Computed values

When Li2IBr (P4/mmm) is calculated with LDA (remark: doubtful: the cell and its end members may not have kept one structure), the energy of mixing from LiBr and LiI in the Fm-3m structure is 28.51 meV/atom.

We ran PBE+D3(BJ) on silver copper iodide (Ag3CuI4) (P-43m) ((110) plane strained biaxially by +2.4%, remaining dimensions unchanged) (remark: doubtful: it includes the strain energy of another functional's geometry) and found that its energy relative to the unstrained cell is 23.94 meV/atom.

When scandium monotelluride (Fm-3m) is calculated with r²SCAN+rVV10, the density is 5.70 g/cm³, the energy above competing phases is 76 meV/atom, the cohesive energy is 4.65 eV/atom and the states at Fermi level is 0.73 per eV per atom. Experiment gives ScTe (hexagonal, P63/mmc) a density of 5.65 g/cm³ (298 K).

When Cs2CaF4 (I4/mmm) is calculated with r²SCAN, of the electrons alone, at long wavelengths, the refractive index is 1.496 and the birefringence is 0.005.

When barium lead zirconium oxide (BaPbZr2O6) (Amm2) is calculated with HSE06, the net moment is 0.00 μB/atom.

When GaH2Br5 (P1) is calculated with r2SCAN, the electronic permittivity by r2SCAN is 3.14.

When cesium niobium bromide (Cs2NbBr6) (Fm-3m) is calculated with r²SCAN+rVV10, the largest atomic moment is 0.70 μB, the magnetisation is 0.04 T and the lead of parallel spins over the best other order is 4 meV per magnetic atom.

We ran r2SCAN on yuanjiangite (SnAu) ((11-20) in-plane biaxial strain of -0.8%) and found that its volume is 22.8 Å³/atom. In experiments on unstrained SnAu (P63/mmc), the volume is 22.35 Å³/atom (diffraction).

When NaNCO (R3m) is calculated with PBEsol, the theoretical band gap is 4.40 eV.

We ran r2SCAN on zirconium titanium nitride (ZrTiN2) (P-6m2) (fixed ZrMoN2 cell) and found that its phonon-limited resistivity at 300 K is 37.0 μΩ cm.

When sulfurous dichloride (P2_1/c) is calculated with r²SCAN+D4, the density is 2.07 g/cm³ and the energy above competing phases is -42 meV/atom.

When indium gallium aluminum arsenide (InGa2AlAs4) (I-42m) is calculated with PET-OMAD-S (machine-learned potential), the elastic constant C44 is 42.35 GPa, the Poisson's ratio (Hill average) is 0.278, the Vickers hardness (empirical estimate) is 4.816 GPa, the longitudinal speed of sound in a polycrystal is 4.548 km/s, the transverse speed of sound in a polycrystal is 2.523 km/s and the elastic Debye temperature is 289.8 K.